Crystal	Space group	Method	Volume [Å³/atom]	observed
lanthanum oxyselenide (La2O2Se)	I4/mmm	r²SCAN+rVV10	20	La2O2Se (P-3m1): volume 20.44 Å³/atom (diffraction)